Simulation summary

AgAu2Zn (space group P4/mmm, #123)
functional: r²SCAN
states at Fermi level with spin-orbit coupling: 0.26 per eV per atom

Al9Pt4Sc11 (space group Cmmm, #65)
functional: r²SCAN
electrons per atom (filled shells, Sc 3d): 1.9
band centre from the Fermi level (filled shells, Sc 3d): -2.15 eV
electrons per atom (filled shells, Pt 5d): 8.9
band centre from the Fermi level (filled shells, Pt 5d): -4.13 eV
electrons per atom (filled shells, Al 3p): 2.5
band centre from the Fermi level (filled shells, Al 3p): -2.59 eV

SrSeO3 (space group P21/m)
functional: r2SCAN+rVV10
volume: 15.0 Å³ per atom
experiment: volume 15.29 Å³/atom (295 K, diffraction)

NO3PSr2 (space group Pnma, #62), O(N) center, under the most favorable growth conditions for the defect
functional: r2SCAN with HSE06 band edges
remark: further charges may be stable
formation energy with Fermi level at valence band top (charge +1): -2.42 eV
formation energy with Fermi level at valence band top (charge -1): 5.13 eV

LaO6Pb2Ta (space group C2/m, #12)
functional: MACE-MPA-0 (machine-learned potential)
lowest optical phonon at the zone centre (negative if imaginary): -47.11 cm⁻¹

CsDyS4Si (space group P212121, #19)
functional: r2SCAN+rVV10 and r2SCAN
strongest Raman line: 407 cm-1
strongest Raman line percent of area: 38
strongest Raman line efficiency: 330 ×10⁻⁹ per cm per sr
total Raman efficiency: 870 ×10⁻⁹ per cm per sr
mean electronic permittivity: 4.33

a-GeTeSeS (atomic ratio Ge:Te:Se:S = 41:20:17:22)
functional: r2SCAN+rVV10
remark: a learned potential made the glass
density: 4.408 g/cm³
Young's modulus: 26.249 GPa
mean coordination: 2.797
mean bond length: 2.447 Å
formation energy: -0.122 eV/atom

Tl2(SeH)Cl (space group P21/m)
functional: r2SCAN+rVV10
electrons per atom (filled shells, Tl 6s): 1.9
band centre from the valence band top (filled shells, Tl 6s): -4.30 eV
electrons per atom (filled shells, Tl 6p): 0.9
electrons per atom (filled shells, H 1s): 0.6
band centre from the valence band top (filled shells, H 1s): -4.88 eV
electrons per atom (filled shells, Se 4p): 4.4